Computed values

At the TM level, 2H-CuCrO$_2$ (-1.5% biaxial strain in the (0001) plane) shows a largest spin moment on one atom of 2.801 μB. When CuCrO2 (R-3m) is measured, the ordered moment is 2.8 μB (for Cr, give or take 0.2, the largest moment of an elliptical helix, at 5 K, by neutron diffraction, on a single crystal). According to HISS, Cr$_2$VNb$_2$N$_5$ (P$\bar{1}$, No. 2) (C2/m order) has a largest spin moment on one atom of 2.585 μB. At the HSE06 level, Cu$_\text{Fe}$ in FeCo$_2$ (P$\bar{3}$m1, No. 164) (1 in 12) shows a largest spin moment on one atom of 3.342 μB. At the LDA level, K$_2$MnCl$_4$Br$_2$ (I4/mmm, No. 139) (+2.4% biaxial strain in the (001) plane) shows a largest spin moment on one atom of 2.759 μB, an energy relative to the unstrained cell of 2.019 meV/atom and a mean in-plane stress, positive in tension of 0.521 GPa. According to MS2, CuFeO$_2$ (C2/m, No. 12) (+2.4% biaxial strain in the (001) plane) has a largest spin moment on one atom of 1.032 μB. As measured, unstrained CuFeO2 (C2/m) has an ordered moment of 4.17 μB (for Fe, 4 K, neutron powder diffraction). According to rVV10, BiCrCl$_6$ (C2, No. 5) has a largest spin moment on one atom of 2.737 μB. At the r2SCAN level, Ba2FeF6 (I4/mmm) (spins ferromagnetic) shows a largest spin moment on one atom of 3.689 μB. When Ba2FeF6 (I4/mmm) is measured, the ordered moment is 3.46 μB (for Fe, 4.2 K). According to HSE06, CaSb2RuO6 (R3) (-4.5% uniaxial strain along [0001]) has a largest spin moment on one atom of 1.544 μB. According to vdW-DF2, AgFe$_2$IO$_6$ (R3, No. 146) has a largest spin moment on one atom of 3.660 μB. According to mBEEF, Na2PdNiO4 (P2/m) (spins up-up-down) has a largest spin moment on one atom of 1.628 μB and an energy relative to the parallel start of 1.138 meV per Ni atom. At the HISS level, Ba2LaRuO6 (P-1) (remark: not the ground state; doubtful: differences from other cells or methods may come from unequal k-meshes, smearings or other settings) shows a largest spin moment on one atom of 2.016 μB. Experimentally, it has an ordered moment of 1.96 μB (powder, for Ru, neutron diffraction). According to HSE06, KMnF$_3$ (I4/mcm, No. 140) (+3% uniaxial strain along [001]) (remark: not the ground state) has a largest spin moment on one atom of 4.653 μB. In the lab, unstrained KMnF3 (Pnma) shows an ordered moment of 4.8 μB (for Mn, 10 K, neutron powder diffraction). According to TASK, GdCuOSe (P4/nmm) has a largest spin moment on one atom of 6.747 μB. According to PBEsol, Mn$_6$Te$_5$S (R3, No. 146) (+0.8% uniaxial strain along [11-20]) has a largest spin moment on one atom of 3.745 μB, an energy relative to the unstrained cell of 0.232 meV/atom and a uniaxial stress, positive in tension of 0.482 GPa. According to rSCAN, TiVF$_6$ (I4/mmm, No. 139) (on the lattice of ZrVF6) has a largest spin moment on one atom of 2.539 μB. According to revTPSS, Cs$_2$LiCrH$_6$ (P$\bar{3}$m1, No. 164) (spins alternating (10-11) planes) has a largest spin moment on one atom of 2.932 μB. At the HSEsol level, CrAsSe$_4$ (C2/m, No. 12) (spins up-up-down) shows a largest spin moment on one atom of 2.941 μB. According to vdW-DF-cx, H$_\text{i}^{×}$ in RhCo$_3$Al$_4$ (P4/mmm, No. 123) (32-atom cell) has a largest spin moment on one atom of 0.027 μB. At the r2SCAN level, VGeO$_4$ (I4$_1$md, No. 109) shows a largest spin moment on one atom of 0.875 μB. At the vdW-DF2 level, CuAgSe$_4$O$_{10}$ (P$\bar{1}$, No. 2) shows a largest spin moment on one atom of 0.000 μB. According to BEEF-vdW, Sr2CoB2O6 (C2/m) (+3% biaxial strain in the (001) plane, other dimensions held) has a largest spin moment on one atom of 2.606 μB. At the HSEsol level, a (11$\bar{2}$0)-oriented KCrOsO$_6$ surface (P312, No. 149) (5.1 Å film) (remark: not the ground state) shows a largest spin moment on one atom of 0.936 μB. At the HSE06 level, Hf$_3$Cr$_2$N$_5$ (I4/mmm, No. 139) shows a largest spin moment on one atom of 3.043 μB. According to r²SCAN+SOC, LaNiO$_2$ (P4/mmm, No. 123) (remark: doubtful) has a largest spin moment on one atom of 0.895 μB. At the HSE06 level, elpasolite Cs$_2$NaFeCl$_6$ shows a largest spin moment on one atom of 4.197 μB. Measurements on Cs2NaFeCl6 (Fm-3m) find an ordered moment of 3.4 μB (for Fe, 1.5 K, neutron powder diffraction). At the r²SCAN+rVV10 level, F$_\text{O}$ (site 1 of 3) in keatite (SiO$_2$) (1 in 24) (remark: doubtful: differences from other cells or methods may come from unequal k-meshes, smearings or other settings) shows a largest spin moment on one atom of 0.282 μB. At the r2SCAN level, ErH3O3 (P63/m) (remark: not the ground state) shows a largest spin moment on one atom of 2.964 μB. At the r²SCAN+rVV10 level, the (11-20) surface of CsMnInCl6 (P312) (6.5 Å film) shows a largest spin moment on one atom of 4.415 μB. According to rev-vdW-DF2, MnS$_2$ (P6$_3$mc, No. 186) (spins 90° spiral) has a largest spin moment on one atom of 2.720 μB and an energy relative to the parallel start of -2.424 meV per Mn atom. Measurements on MnS2 (Pa-3) find an ordered moment of 5 μB (for Mn, 4.2 K). According to r²SCAN+D3(BJ), Ba$_2$OsBiO$_6$ (R$\bar{3}$, No. 148) (-0.75% uniaxial strain along [1-100]) (remark: not the ground state) has a largest spin moment on one atom of 1.624 μB. According to r²SCAN+D3(BJ), C$_{14}$H$_{10}$Cl$_4$FeO$_2$S$_7$ (P$\bar{1}$, No. 2) (at 4 GPa) has a largest spin moment on one atom of 3.829 μB.